Calculated properties

Formula  Symmetry  System  Method  Remark  Result  expt.
monolayer platinum ditelluride supported on antimony (0001)  -  -  r2SCAN+rVV10  -  unrelaxed work of separation 0.310 J/m²; spacing 3.18 Å; work function of the contact 4.36 eV; change of vacuum level on adding the sheet -0.0496 eV  -
monoclinic VYCa2O6  P21/c, no. 14  -  DFT-HSE06  -  calculated band gap 3.21 eV  -
rhombohedral MoYF6  R-3, no. 148  -  r2SCAN+U  -  largest atomic moment 1.76 μB; magnetisation 0.00 T; lead of parallel spins over the best other order -1 meV per magnetic atom  -
SrCa8Ir2  C2/m  -  DFT-r2SCAN  -  interband ε2 (0.5 eV) 72; interband ε2 (0.75 eV) 43; interband ε2 (1 eV) 29; interband ε2 (1.25 eV) 17; interband ε2 (1.5 eV) 12; interband ε2 (2 eV) 8.7  -
rhombohedral PtHf3S7Te  R3m, no. 160  -  r2SCAN+rVV10  -  mean electron mass 0.48 m_e  -
rhombohedral Te  R-3, no. 148  -  DFT-HSE06  -  calculated least direct gap 1.02 eV; calculated band gap with spin-orbit coupling 0.84 eV; calculated least direct gap with spin-orbit coupling 0.89 eV  Te (P3121): band gap 0.33 eV (0 K); Te (P3221): band gap 0.33 eV
full-Heusler SnNi2Ti  -  -  optB88-vdW  -  density of states within about 0.2 eV of the Fermi level 0.677 states/eV per atom; mean Fermi velocity 3.125 10⁵ m/s  -
hexagonal In3Rh2Zr3  P-62m, no. 189  -  DFT-r2SCAN  -  resistivity times mean free path along worst axis 35.4 ×10⁻¹⁶ Ω m²  -
Rb2VBr2Cl4  I4/mmm  -  r2SCAN + spin-orbit coupling  -  orbital moments (spins along a, V) -0.015 μB; orbital moments (spins along a, Br) 0.002 μB; orbital moments (spins along c, V) -0.048 μB; orbital moments (spins along c, Br) 0.004 μB  -
hexagonal Ga2Ra  P6/mmm, no. 191  -  DFT-r2SCAN  -  states at Fermi level with spin-orbit coupling 0.54 per eV per atom  -
triclinic Cd2B2O5  P-1, no. 2  boron vacancy (V(B)), Wyckoff position 2i (0.32, 0.87, 0.18)  r2SCAN with HSE06 band edges  -  unpaired electrons (charge +2) 1; unpaired electrons (charge +1) 0.00; unpaired electrons (charge 0) 1; unpaired electrons (charge -1) 0.00; unpaired electrons (charge -2) 1; unpaired electrons (charge -3) 0.00  -
La3BiO4Se3  Amm2  holes  r2SCAN + spin-orbit coupling  -  Seebeck coefficient at 300 K (doping 1e+18 per cm³) 562 μV/K; Seebeck coefficient at 300 K (doping 1e+19 per cm³) 366 μV/K; Seebeck coefficient at 300 K (doping 1e+20 per cm³) 184 μV/K; Seebeck coefficient at 300 K (doping 1e+21 per cm³) 98 μV/K  -
triclinic BrCl3F4  P-1, no. 2  -  DFT-HSE06  -  calculated band gap 0.00 eV  -
C2/m Ni3Sn4(100) on I41/amd TiO2(112)  -  -  r2SCAN+rVV10  -  shortest distance across 1.83 Å  -
YFe2Al2B  P4/mmm  -  DFT-r2SCAN  -  nearest neighbours (Fe–B) 2.00 Å; nearest neighbours (Fe–Al) 2.46 Å; nearest neighbours (Y–B) 2.75 Å  -
hexagonal CuSrOSe  P63mc, no. 186  -  r2SCAN + spin-orbit coupling  -  orbital moments (spins along c, Cu) 0.013 μB; orbital moments (spins along c, O) 0.001 μB; orbital moments (spins along a, Cu) 0.037 μB  -
Sr5Ti2N6  C2/c  Ti on Sr's site, site 8f at 0.16 0.38 0.72  DD-RSH-CAM  further charges may be stable  transition level above valence band (+2/+1) 2.17 eV; transition level below conduction band (+2/+1) 0.91 eV; transition level above valence band (+1/0) 2.77 eV  -
LiY4Se5  I4/m  -  DFT-r2SCAN  -  absorption of a small sphere in water (400 to 700 nm) 23 μm²/μm³; absorption of a small sphere in water (700 to 1350 nm) 21 μm²/μm³  -
cubic La4Ge3  I-43d, no. 220  p-type conduction  HSE06 + spin-orbit coupling  -  Seebeck coefficient at 900 K (doping 1e+18 per cm³) 36 μV/K; Seebeck coefficient at 900 K (doping 1e+19 per cm³) 41 μV/K; Seebeck coefficient at 900 K (doping 1e+20 per cm³) 75 μV/K; Seebeck coefficient at 900 K (doping 1e+21 per cm³) 59 μV/K  -
tetragonal InCuRh2  P4/mmm, no. 123  -  DFT-r2SCAN  -  states at the Fermi level 0.80 per eV per atom  -
In0.125Al0.0625Ga0.8125As/In0.125Al0.3125Ga0.5625As0.875Sb0.125 on GaAs(001)  -  -  HSE06 + spin-orbit coupling  -  electron barrier from the first layer into the second 0.244 eV; hole barrier from the first layer into the second -0.104 eV; calculated first layer's gap 1.19 eV; calculated second layer's gap 1.33 eV  -
NdSF  P4/nmm  -  DFT-r2SCAN  -  mean longitudinal polar phonon 43 meV  -
Sb_Si substitutional defect at the Si(110)-SiO2 interface, graded-interface model  -  1.59·10¹⁴ at./cm²  DFT-r2SCAN  another sort of site lies lower; a nearly equal site gives another shift; energies inside the oxide are probably several eV too high; an idealized interface; this method failed its lab check  energy relative to the main interface site (in place of Si, in the interior of SiO2) 5.44 eV  -
NaLi3Be2Te2S2  Cm  -  optB88-vdW  doubtful: it includes the strain energy of another functional's geometry  energy of formation -1.02 eV/atom  -